Simulation summary

Ba$_2$LaUO$_6$ (space group No. 225) was studied in r2SCAN+U, where its density equals 6.83 g/cm³ and its energy above competing phases equals 67 meV/atom.
Within DFT-HSE06, BaHg$_3$Se$_4$ (space group No. 23) is found to have a computed least direct gap of 1.97 eV.
CsLiAlF$_5$ (space group No. 187) was studied in DFT-r2SCAN, where its net moment equals 0.0 μB per atom.
Within PBE+D3(BJ), a sheet of PtS2 (space group P-3m1) (3 layers) is found to have a cleavage energy of 0.6 J/m².
Within DFT-r2SCAN, KBiO2 (space group P3121) is found to have a density of 6.56 g/cm³, an energy above competing phases of 120 meV/atom and a cohesive energy of 3.58 eV/atom.
LaSn (space group No. 63) was studied in DFT-PBE, where its density equals 6.61 g/cm³, its energy above competing phases equals -27 meV/atom, its cohesive energy equals 4.51 eV/atom and its states at Fermi level equals 0.81 per eV per atom.
LiMgMn$_2$S$_4$ (space group No. 82) was studied in DFT-r2SCAN (remark: the magnetic order is undecided), where its largest atomic moment equals 3.98 μB, its magnetisation equals 0.62 T, its size of the spin polarisation at Fermi level equals 100 % and its lead of parallel spins over the best other order equals 0.7 meV per magnetic atom.
Within PET-OMAD-S (machine-learned potential), GeC (germanium carbide) (space group No. 166) (uniaxial strain ε = +1.2% along [0001]) is found to have an energy relative to the unstrained cell of 3.082 meV/atom and a uniaxial stress, positive in tension of 5.720 GPa.
NaAlGeO$_4$ (space group No. 7) was studied in DFT-r2SCAN, where its volume equals 14 Å³ per atom.
Experimentally, CuAlO2 (R-3m) at ambient pressure has a volume of 10.04 Å³/atom (diffraction). Within rigid-ion Morse (force field), 3R-copper aluminum dioxide (under 2 GPa pressure) is found to have a volume of 10 Å³ per atom.
Within DFT-PBEsol, Mo$_2$ZrCN$_2$ (space group No. 156) is found to have a lowest optical phonon at the zone centre (negative if imaginary) of 103.2 cm⁻¹.
Within HSEsol, RbBa$_2$Br$_5$ (space group No. 14) is found to have a computed band gap of 5.5 eV.
Within DFT-PBEsol, ordered CsI$_{0.5}$Br$_{0.5}$ (space group No. 225) (-0.8% isotropic strain within the (001) plane) is found to have a static permittivity of 8.
Within DFT-HSE06, Rb$_2$TcI$_6$ (space group No. 225) is found to have a computed least direct gap of 1.68 eV.
TlPaO$_4$ (space group No. 15) was studied in DFT-r2SCAN, where its density equals 10.24 g/cm³ and its cohesive energy equals 5.85 eV/atom.
Within DFT-PBEsol, KCu$_{10}$Se$_2$ (space group No. 123) is found to have a resistivity at 300 K of 18 μΩ cm.
Within G0W0 from r2SCAN, before the exciton, ordered Ga$_2$Se$_{0.5}$S$_{2.5}$ (space group No. 25) is found to have a computed band gap by G0W0, before the exciton of 2.29 eV.
Be$_3$CrO$_6$ (space group No. 157) was studied in DFT-r2SCAN, where its density equals 3.08 g/cm³, its energy above competing phases equals 143 meV/atom and its cohesive energy equals 5.51 eV/atom.
Within VASP (PBEsol), strained Si (ε = +0.4%) doped to N_Al = 2 × 10¹³ cm⁻³ (remark: the next with an even envelope) is found to have a splitting to the next level of 27.0 meV.
Within r2SCAN+D4, a neutral O-site vacancy (next to 6 Mg) in ordered Mg$_{0.6}$Zn$_{0.4}$O (space group No. 166) (supercell size: 40 atoms) is found to have a computed widest gap near the Fermi level of 1.250 eV and a computed gap between filled and empty levels of 0.812 eV.
Li2PdO2 (space group Immm) was studied in LAK (remark: doubtful), where its hole mass (harmonic mean over directions) equals 2.383 m_e.
Within DFT (LDA), a sheet of GeS (space group R3m) (1 layer) is found to have a cleavage energy of 0.5 J/m².
Within DFT-HSE06, otavite (cadmium(II) carbonate) (uniaxial strain ε = +1.5% along [0001]) is found to have a computed band gap of 4.8 eV.
NaMn$_2$Si$_2$ (space group No. 139) was studied in DFT-r2SCAN, where its net moment equals 0.0 μB per atom.